{"compound": "LiZnPO4·H2O", "space_group": "Pna21", "method": "r2SCAN", "most intense Raman peak [cm⁻¹]": 3579, "percentage of the total Raman spectral area in the strongest line": 19, "differential Raman cross section per unit volume of the strongest line [×10⁻⁹ per cm per sr]": 33, "total Raman scattering efficiency S [×10⁻⁹ per cm per sr]": 170, "mean optical dielectric constant": 2.46}
{"compound": "AgZnPS₄", "space_group": "I4̄", "method": "r2SCAN", "most intense Raman peak [cm⁻¹]": 53, "percentage of the total Raman spectral area in the strongest line": 27, "differential Raman cross section per unit volume of the strongest line [×10⁻⁹ per cm per sr]": 750, "total Raman scattering efficiency S [×10⁻⁹ per cm per sr]": 2700, "mean optical dielectric constant": 5.39}
{"compound": "ullmannite-type IrSbSe", "space_group": "P213", "method": "r2SCAN", "most intense Raman peak [cm⁻¹]": 217, "percentage of the total Raman spectral area in the strongest line": 39, "differential Raman cross section per unit volume of the strongest line [×10⁻⁹ per cm per sr]": 2900, "total Raman scattering efficiency S [×10⁻⁹ per cm per sr]": 7300, "mean optical dielectric constant": 15.90}
{"compound": "HfSnSi₂O₇", "space_group": "C2", "method": "r2SCAN", "most intense Raman peak [cm⁻¹]": 184, "percentage of the total Raman spectral area in the strongest line": 16, "differential Raman cross section per unit volume of the strongest line [×10⁻⁹ per cm per sr]": 63, "total Raman scattering efficiency S [×10⁻⁹ per cm per sr]": 400, "mean optical dielectric constant": 3.82}
{"compound": "GeS2", "space_group": "P42/nmc", "method": "r2SCAN+rVV10 and r2SCAN", "most intense Raman peak [cm⁻¹]": 356, "percentage of the total Raman spectral area in the strongest line": 68, "differential Raman cross section per unit volume of the strongest line [×10⁻⁹ per cm per sr]": 3300, "total Raman scattering efficiency S [×10⁻⁹ per cm per sr]": 4900, "mean optical dielectric constant": 5.63}
{"compound": "C4H6AgN3", "space_group": "I-42d", "method": "r2SCAN+rVV10 and r2SCAN", "most intense Raman peak [cm⁻¹]": 3026, "percentage of the total Raman spectral area in the strongest line": 19, "differential Raman cross section per unit volume of the strongest line [×10⁻⁹ per cm per sr]": 200, "total Raman scattering efficiency S [×10⁻⁹ per cm per sr]": 1100, "mean optical dielectric constant": 3.05}
{"compound": "Ga₂SiS", "space_group": "I4̄2d", "method": "r2SCAN", "most intense Raman peak [cm⁻¹]": 197, "percentage of the total Raman spectral area in the strongest line": 52, "differential Raman cross section per unit volume of the strongest line [×10⁻⁹ per cm per sr]": 3600, "total Raman scattering efficiency S [×10⁻⁹ per cm per sr]": 7100, "mean optical dielectric constant": 10.21}
{"compound": "La₂Pd₂O₇ (lanthanum palladium oxide)", "space_group": "Fd3̄m", "method": "r2SCAN", "most intense Raman peak [cm⁻¹]": 299, "percentage of the total Raman spectral area in the strongest line": 40, "differential Raman cross section per unit volume of the strongest line [×10⁻⁹ per cm per sr]": 1300, "total Raman scattering efficiency S [×10⁻⁹ per cm per sr]": 3300, "mean optical dielectric constant": 8.70}
{"compound": "Y₃AlO₆ (yttrium aluminum oxide)", "space_group": "Cmc2₁", "method": "r2SCAN", "most intense Raman peak [cm⁻¹]": 447, "percentage of the total Raman spectral area in the strongest line": 10, "differential Raman cross section per unit volume of the strongest line [×10⁻⁹ per cm per sr]": 16, "total Raman scattering efficiency S [×10⁻⁹ per cm per sr]": 160, "mean optical dielectric constant": 3.68}
{"compound": "barium aluminate", "space_group": "P2₁2₁2₁", "method": "r2SCAN", "most intense Raman peak [cm⁻¹]": 414, "percentage of the total Raman spectral area in the strongest line": 26, "differential Raman cross section per unit volume of the strongest line [×10⁻⁹ per cm per sr]": 22, "total Raman scattering efficiency S [×10⁻⁹ per cm per sr]": 83, "mean optical dielectric constant": 2.86}
{"compound": "purple plague (AuAl₂)", "space_group": "Fm3̄m", "method": "r2SCAN", "most intense Raman peak [cm⁻¹]": 258}
{"compound": "Ge₂P₂S₆", "space_group": "Pc", "method": "r2SCAN+rVV10 and r2SCAN", "most intense Raman peak [cm⁻¹]": 62, "percentage of the total Raman spectral area in the strongest line": 14, "differential Raman cross section per unit volume of the strongest line [×10⁻⁹ per cm per sr]": 1600, "total Raman scattering efficiency S [×10⁻⁹ per cm per sr]": 12000, "mean optical dielectric constant": 6.33}
{"compound": "La₄O₄Se₃", "space_group": "Amm2", "method": "r2SCAN", "most intense Raman peak [cm⁻¹]": 206, "percentage of the total Raman spectral area in the strongest line": 75, "differential Raman cross section per unit volume of the strongest line [×10⁻⁹ per cm per sr]": 160000, "total Raman scattering efficiency S [×10⁻⁹ per cm per sr]": 210000, "mean optical dielectric constant": 7.12}
{"compound": "B", "space_group": "Pnnm", "method": "r2SCAN", "most intense Raman peak [cm⁻¹]": 889, "percentage of the total Raman spectral area in the strongest line": 25, "differential Raman cross section per unit volume of the strongest line [×10⁻⁹ per cm per sr]": 11000, "total Raman scattering efficiency S [×10⁻⁹ per cm per sr]": 44000, "mean optical dielectric constant": 11.18, "experimental value": "B (R-3m): electronic permittivity 6.5 (Kramers-Kronig analysis of EELS loss function)"}
{"compound": "MgS", "space_group": "F-43m", "method": "r2SCAN", "most intense Raman peak [cm⁻¹]": 336, "percentage of the total Raman spectral area in the strongest line": 100, "differential Raman cross section per unit volume of the strongest line [×10⁻⁹ per cm per sr]": 21, "total Raman scattering efficiency S [×10⁻⁹ per cm per sr]": 21, "mean optical dielectric constant": 3.76, "experimental value": "MgS (rock-salt, Fm-3m): electronic permittivity 5.11"}
{"compound": "MgZrN₂ (magnesium zirconium nitride)", "space_group": "I4₁/amd", "method": "r2SCAN", "most intense Raman peak [cm⁻¹]": 534, "percentage of the total Raman spectral area in the strongest line": 63, "differential Raman cross section per unit volume of the strongest line [×10⁻⁹ per cm per sr]": 2700, "total Raman scattering efficiency S [×10⁻⁹ per cm per sr]": 4200, "mean optical dielectric constant": 8.04}
{"compound": "Dy₂Be₂GeO₇", "space_group": "P4̄2₁m", "method": "r2SCAN", "most intense Raman peak [cm⁻¹]": 857, "percentage of the total Raman spectral area in the strongest line": 32, "differential Raman cross section per unit volume of the strongest line [×10⁻⁹ per cm per sr]": 56, "total Raman scattering efficiency S [×10⁻⁹ per cm per sr]": 180, "mean optical dielectric constant": 3.55}
{"compound": "Ba3Bi2TeO9", "space_group": "P-3c1", "method": "r2SCAN", "most intense Raman peak [cm⁻¹]": 657, "percentage of the total Raman spectral area in the strongest line": 53, "differential Raman cross section per unit volume of the strongest line [×10⁻⁹ per cm per sr]": 2100, "total Raman scattering efficiency S [×10⁻⁹ per cm per sr]": 4000, "mean optical dielectric constant": 5.01}
{"compound": "pyrite-type MgSe₂", "space_group": "Pa3̄", "method": "r2SCAN", "most intense Raman peak [cm⁻¹]": 273, "percentage of the total Raman spectral area in the strongest line": 40, "differential Raman cross section per unit volume of the strongest line [×10⁻⁹ per cm per sr]": 3400, "total Raman scattering efficiency S [×10⁻⁹ per cm per sr]": 8600, "mean optical dielectric constant": 6.42}
{"compound": "Nb₃O₇F", "space_group": "Cm", "method": "r2SCAN", "most intense Raman peak [cm⁻¹]": 668, "percentage of the total Raman spectral area in the strongest line": 32, "differential Raman cross section per unit volume of the strongest line [×10⁻⁹ per cm per sr]": 1600, "total Raman scattering efficiency S [×10⁻⁹ per cm per sr]": 5000, "mean optical dielectric constant": 5.02}
{"compound": "half-Heusler DyNiBi", "method": "r2SCAN", "most intense Raman peak [cm⁻¹]": 166, "percentage of the total Raman spectral area in the strongest line": 57, "differential Raman cross section per unit volume of the strongest line [×10⁻⁹ per cm per sr]": 27000, "total Raman scattering efficiency S [×10⁻⁹ per cm per sr]": 47000, "mean optical dielectric constant": 19.79}
{"compound": "Ca4PrO(BO3)3", "space_group": "Cm", "method": "r2SCAN", "most intense Raman peak [cm⁻¹]": 933, "percentage of the total Raman spectral area in the strongest line": 12, "differential Raman cross section per unit volume of the strongest line [×10⁻⁹ per cm per sr]": 11, "total Raman scattering efficiency S [×10⁻⁹ per cm per sr]": 90, "mean optical dielectric constant": 3.05}
{"compound": "SrCa2(TeO3)3", "space_group": "P21", "method": "r2SCAN", "most intense Raman peak [cm⁻¹]": 802, "percentage of the total Raman spectral area in the strongest line": 23, "differential Raman cross section per unit volume of the strongest line [×10⁻⁹ per cm per sr]": 180, "total Raman scattering efficiency S [×10⁻⁹ per cm per sr]": 790, "mean optical dielectric constant": 3.22}
{"compound": "SrTeO4", "space_group": "Pbcn", "method": "r2SCAN", "most intense Raman peak [cm⁻¹]": 783, "percentage of the total Raman spectral area in the strongest line": 35, "differential Raman cross section per unit volume of the strongest line [×10⁻⁹ per cm per sr]": 190, "total Raman scattering efficiency S [×10⁻⁹ per cm per sr]": 530, "mean optical dielectric constant": 3.12}
{"compound": "TlCuZrS₃ (thallium copper zirconium sulfide)", "space_group": "Cmcm", "method": "r2SCAN", "most intense Raman peak [cm⁻¹]": 318, "percentage of the total Raman spectral area in the strongest line": 24, "differential Raman cross section per unit volume of the strongest line [×10⁻⁹ per cm per sr]": 1700, "total Raman scattering efficiency S [×10⁻⁹ per cm per sr]": 6800, "mean optical dielectric constant": 9.35}
{"compound": "α-strontium pyrophosphate", "method": "r2SCAN", "most intense Raman peak [cm⁻¹]": 1062, "percentage of the total Raman spectral area in the strongest line": 25, "differential Raman cross section per unit volume of the strongest line [×10⁻⁹ per cm per sr]": 35, "total Raman scattering efficiency S [×10⁻⁹ per cm per sr]": 140, "mean optical dielectric constant": 2.57}
{"compound": "Bi3AsS6", "space_group": "Cmc21", "method": "r2SCAN+rVV10 and r2SCAN", "most intense Raman peak [cm⁻¹]": 81, "percentage of the total Raman spectral area in the strongest line": 14, "differential Raman cross section per unit volume of the strongest line [×10⁻⁹ per cm per sr]": 13000, "total Raman scattering efficiency S [×10⁻⁹ per cm per sr]": 95000, "mean optical dielectric constant": 11.45}